| Crystal | Space group | Case | Functional | Remark | Result | measured |
|---|---|---|---|---|---|---|
| AlB3N4 | P-4m2, No. 115 | -0.75% biaxial strain in the (100) plane | PBE+D3(BJ) | - | V/N 7 Å³ per atom | - |
| KTa4O9F3 | P213 | - | PBEsol | - | magnetic moment per atom 0.0 μ_B/atom | - |
| silver subfluoride (Ag2F) | P-3m1 | - | PET-OMAD-S (machine-learned potential) | - | elastic tensor component C44 16.81 GPa; Poisson's ratio (Hill) 0.384; longitudinal wave speed cL in a polycrystal 3.883 km/s; speed of sound (shear waves, polycrystal) 1.684 km/s; θD from the mean sound velocity 233.1 K | - |
| BAl2P3 | Imm2, No. 44 | - | PBEsol+D3(BJ) | - | calculated energy gap 0.7 eV | - |
| HfNi4As2 | P42/mnm | - | PBEsol+DMFT at 600 K with a fixed double counting, paramagnetic | - | calculated paramagnetic-phase band gap from dynamical mean-field theory 0.0 eV; DMFT mass enhancement 1.4; DMFT-calculated electronic heat capacity coefficient per f.u. 20.5 mJ/(mol K²); largest instantaneous local magnetic moment along one axis from DMFT 0.99 μB; largest long-time local moment (z component, paramagnetic DMFT) 0.1 μB | - |
| w-BAs | - | - | PBE | - | elastic tensor component C13 23.43 GPa; elastic tensor component C33 356.6 GPa; elastic tensor component C44 105.7 GPa; Poisson's ratio (Hill) 0.137; empirical Vickers hardness estimate 19.12 GPa; longitudinal wave speed cL in a polycrystal 7.681 km/s | BAs (F-43m): microindentation hardness = 19 GPa; BAs (cubic, F-43m): Poisson's ratio = 0.22 |
| Cs3Al2F9 | R-3m, No. 166 | - | HSE06 | - | calculated energy gap 8.1 eV | - |
| Na2CaB2O5 | C2, No. 5 | - | r2SCAN | without LO-TO splitting | highest phonon wavenumber at q = 0 (without LO–TO splitting) 1373 cm-1 | - |
| antimonselite (Sb2Se3) | - | - | r2SCAN+rVV10 | - | E_f -0.3 eV per atom | formation enthalpy = -127.7 kJ/mol (298 K) |
| WSSe | P-3m1, No. 164 | +4.5% shear strain between [1-100] and [11-20] | PBE+D3(BJ) | - | static relative permittivity 13 | - |
| ZnO | F-43m | +1% biaxial strain in the (001) plane | PBEsol | - | Poisson's ratio (Hill) 0.375; longitudinal wave speed cL in a polycrystal 5.864 km/s; speed of sound (shear waves, polycrystal) 2.621 km/s; θD from the mean sound velocity 386.4 K | unstrained ZnO (P63mc): longitudinal speed of sound = 6.33 km/s, Debye temperature = 416 K; unstrained ZnO (wurtzite, P63mc): Poisson's ratio = 0.353 (single crystal, 298 K, Hill average from single-crystal constants, ultrasonic pulse); unstrained ZnO (zincite, P63mc): transverse speed of sound = 2.95 km/s |
| Ba2Cd(CN)6 | P-3m1, No. 164 | - | r2SCAN | - | density ρ 3.12 g/cm3; decomposition energy (negative if stable) 404 meV atom⁻¹; cohesive energy per atom 5.41 eV per atom | - |
| KHgAs | P63/mmc | - | PET-OMAD-S (machine-learned potential) | - | Voigt–Reuss–Hill shear modulus 17.38 GPa; Hill Young's modulus EH 43.44 GPa; elastic tensor component C11 88.54 GPa; elastic tensor component C12 34.03 GPa; elastic tensor component C13 11.34 GPa; elastic tensor component C33 26.12 GPa | - |
| MnFe2O4 | Imma | element: Mn | PBEsol+U+V (U and V by linear response) | - | maximum atomic moment m_max within PBEsol+U+V 4.15 μB | - |
| SiGe | P3m1, No. 156 | -0.5% uniaxial strain along [1-100] | GFN1-xTB (tight binding) | without LO-TO splitting | highest phonon wavenumber at q = 0 (without LO–TO splitting) 387 cm-1 | Si0.5Ge0.5 (diamond-type random alloy, Fd-3m): highest zone-centre phonon = 490 cm⁻¹ (film, 300 K, Raman scattering) |
| MoTcRh2 | Pmm2, No. 25 | - | r2SCAN | - | density ρ 11.74 g/cm3; cohesive energy per atom 5.92 eV per atom; D(EF) 0.547 per eV per atom | - |